Computed values

Crystal, Symmetry, System, Theory, Remark, Result, experiment
Cu6NbS8Ta, P-4m2, -, r2SCAN + spin-orbit coupling, -, "undoped conductivity over relaxation time (a, 900 K) 9.9e-05 ×10¹⁸ per Ω m s; undoped conductivity over relaxation time (c, 900 K) 0.00010 ×10¹⁸ per Ω m s", -
kotulskite (PdTe), P63/mmc, -1.5% uniaxial strain along [0001], PET-OMat-S (machine-learned potential), -, lowest optical phonon at the zone centre (negative if imaginary) 65.01 cm⁻¹, -
antimonene monolayer on an Al(100) electrode, -, -, r2SCAN+rVV10, -, unrelaxed work of separation 0.550 J/m²; spacing 2.65 Å; work function of the contact 4.45 eV, -
BaCaCu4N2Si4, Cmmm, -, r2SCAN meta-GGA, doubtful: the cell and its end members may not have kept one structure, energy of mixing from CaCu2Si2N and BaCu2Si2N in the I4/mmm structure 21.67 meV/atom, -
L12-ordered CoPt3, -, -, PBEsol+SOC, -, magnetic moment 0.67 μB/atom, saturation moment per atom = 0.61 μB
B4MoTb, Pbam, -, r2SCAN meta-GGA, 4f moments left out, magnetic moment 0.00 μB/atom, -
CuRhO2(01-12) grown on Si(100), -, -, r2SCAN+rVV10, -, work of separation 2.54 J/m²; shortest distance across 1.71 Å; interface dipole -0.169 eV, -
BiO4Y, P2/c, at 600 K, r2SCAN meta-GGA, -, frequency below which heat is carried in 100 nm grains (50%) 82 cm-1; frequency below which heat is carried in 100 nm grains (90%) 392 cm-1, -
BiYZr, P4/nmm, -, r2SCAN meta-GGA, -, mean field temperature 77 K; magnon bandwidth 265 meV, -
CoSnY, Pnma, -, r2SCAN meta-GGA, -, nearest neighbours (Co–Sn) 2.65 Å; nearest neighbours (Y–Co) 2.98 Å, -
(H3O)6Sn2SbCl18·24H2O, P-1, no spin, r2SCAN+rVV10, -, volume 11.0 Å³/atom, -
Fe8GaNbTa2, P3m1, -, r2SCAN meta-GGA, -, mean Bader basin volume (Ta) 15.3 Å³; mean Bader basin volume (Nb) 14.3 Å³; mean Bader basin volume (Fe) 12.5 Å³; mean Bader basin volume (Ga) 14.4 Å³, -
Pt2Al, Pnma, +1.2% biaxial strain in the (010) plane, DFT (PBEsol), -, "density of states within about 0.4 eV of the Fermi level 0.371 states/eV per atom; energy relative to the unstrained cell 3.483 meV/atom; mean in-plane stress, positive in tension 3.101 GPa", -
thallium metaphosphate, P2_1/c, mobile holes (h⁺), HSE06 + spin-orbit coupling, -, Seebeck coefficient at 900 K (doping 1e+18 per cm³) 841 μV/K; Seebeck coefficient at 900 K (doping 1e+19 per cm³) 642 μV/K; Seebeck coefficient at 900 K (doping 1e+20 per cm³) 444 μV/K; Seebeck coefficient at 900 K (doping 1e+21 per cm³) 244 μV/K, -
CeHf3O8, P-1, at 600 K, r2SCAN meta-GGA, -, lattice thermal conductivity 2.1 W/(m K); isotopically pure lattice thermal conductivity 2.1 W/(m K); lattice thermal conductivity in 100 nm grains 1.9 W/(m K); lattice thermal diffusivity 0.66 mm²/s; isochoric heat capacity 3.16 MJ/(m³ K); heat capacity weighted anharmonic linewidth percent of frequency 6.2, -
K3N6NpTh2, C2/m, -, r2SCAN shifted to the HSE06 gap, -, calculated onset above band gap 0.50 eV; onset of direct absorption at 10 per μm 2.96 eV; direct absorption at 589 nm 0.00 per μm; efficiency of an ideal solar cell 0.5 μm thick by direct absorption 8.6 %, -